Computed values

the potassium calcium magnesium fluoride K2CaMgF6 (P4/mmm) was studied in DFT-r2SCAN, where its magnitude of C_Q(Ca) equals 2.03 MHz, its highest Ca NQR frequency equals 0.435 MHz, its principal component of the electric field gradient at the magnesium site equals 1.81 ×10²¹ V/m², its asymmetry parameter η of the Mg EFG tensor equals 0.00, its magnitude of C_Q(Mg) equals 8.71 MHz and its highest Mg NQR frequency equals 2.61 MHz.
Within DFT-HSE06, InAl2NAs2 (P3m1) is found to have a calculated VBM–CBM gap of 0.0 eV.
Within r2SCAN+rVV10, P63/mmc Ta2AlC(0001) on P63/mmc GaSe(0001) (remark: this method failed a lab check: work of separation) is found to have a separation work of 1.50 J m⁻².
WRh6Pt2 intermetallic (C2/m) was studied in DFT-r2SCAN, where its unscreened Drude plasma energy equals 4.45 eV, its lowest of the three principal unscreened plasma energies equals 4.33 eV, its plasmonic quality factor −ε_1/ε_2 at 633 nm equals 0.58, its solar energy absorption of an opaque layer equals 24 %, its VLT (10 nm film) equals 10 % and its width of the hyperbolic region equals 0.00 eV.
Within MS-PBEl, ordered Sr1.5Ca0.5SO (Cmmm) is found to have a direction-averaged hole mass m_h (harmonic mean) of 1.023 mₑ.
LiCl(100)/SrCO3(101) was studied in r2SCAN+rVV10, where its separation work equals 0.387 J m⁻², its shortest interatomic distance across the interface equals 1.94 Å and its interface dipole equals 0.771 eV.
AcSBr (P4/nmm) (under uniaxial strain of +1.2% in the [001] direction) was studied in r2SCANh, where its calculated VBM–CBM gap equals 4.2 eV.
HoPdZn intermetallic (P-62m) was studied in DFT-r2SCAN, where its G equals 27 GPa and its modulus of elasticity in tension equals 74 GPa.
the lithium silver uranium chloride LiAg2UCl8 (P2/m) was studied in r2SCAN+rVV10, where its formation energy equals -1.5 eV/atom.
W (I4/mmm) was studied in DFT-PBEsol, where its density of states within about 0.2 eV of the Fermi energy equals 0.729 states/eV per atom and its mean carrier speed at the Fermi energy equals 6.961 10⁵ m/s.
Within DFT-r2SCAN, ZrMnSn intermetallic (P63/mmc) is found to have a net magnetization of 1.1 μB per atom.
Within r2SCAN+rVV10, the (10-14) surface of In3W2Se7 (P-6) (remark: may be polar) is found to have a surface energy σ of 0.7 J m⁻².
CaSnP2O8 (C2/m) was studied in DFT-HSE06, where its lowest zone-centre optic mode frequency (negative when imaginary) equals 48.75 cm⁻¹.
Within DFT-r2SCAN, LaPd2Al3 (P6/mmm) is found to have an intrinsic resistivity at 300 K of 16 μΩ cm.
Experimentally, C5H3ClN2O2 (P1) at ambient pressure has a volume of 11.50 Å³/atom (100 K, diffraction). C5H3ClN2O2 (P1) (at 6 GPa) was studied in rVV10, where its atomic volume equals 9 Å³/atom.
Within DFT-HSE06, the Te(3d5/2) photoemission peak of AlSiTe (R-3m) is found to have a core-level-to-VBM binding energy difference of 569.92 eV.
A (100) slab of Y2CuGa2 intermetallic (C2/m) (outermost layer Ga (out of YGa), subsurface Y (out of YGa) and Ga) was studied in DFT-r2SCAN, where its work function equals 3.6 eV.
BaSrSn (Pnma) was studied in DFT-r2SCAN, where its RMS atomic displacement (Sn, a axis, 298 K) equals 0.125 Å, its rms vibrational amplitude of Sn in the b direction at 298 K equals 0.118 Å and its square root of the c-axis mean-square displacement (MSD) of Sn at 298 K equals 0.119 Å.
amorphous Ge0.4Te0.53S0.07 was studied in r2SCAN+rVV10 (remark: a learned potential made the glass; this method failed its lab check; its conductivities tend to be low), where its Allen-Feldman thermal conductivity at 600 K equals 0.155 W/mK.
Within DFT-r2SCAN, the lanthanum yttrium thallium sulfide LaYTl2S4 (P2/m) (+2.4% biaxial strain parallel to (001)) is found to have an a-axis lattice constant of 7.365 Å, a cell parameter along the b axis of 4.247 Å, a lattice parameter c of 7.712 Å, a mass density of 5.553 g cm⁻³, a mean nearest-neighbour (NN) spacing of 2.932 Å and a shortest S–neighbor distance in the first coordination shell of 2.785 Å.
Within r2SCAN+rVV10, CH4Co2O7P2 (C2/c) is found to have a principal component of the electric field gradient at the carbon site of -0.31 ×10²¹ V/m² and an asymmetry parameter η of the C EFG tensor of 0.68.
Hf6NbIr5 (Cmmm) was studied in DFT-r2SCAN, where its (ρλ)_max (worst transport axis) equals 16.1 ×10⁻¹⁶ Ω m².
Within DFT-r2SCAN, NbFeNiRh (Pmmm) is found to have a Nb 4d contribution to N(E_F) in states per eV per Nb atom of 0.33, a Fe 3d contribution to N(E_F) in states per eV per Fe atom of 0.55, a Ni 3d contribution to N(E_F) in states per eV per Ni atom of 0.24 and a Rh 4d contribution to N(E_F) in states per eV per Rh atom of 0.17.
The (102) surface of TlCu6S4 (I4/mmm) (ending in S over S and 4 Cu) was studied in DFT-r2SCAN, where its work function equals 5.3 eV.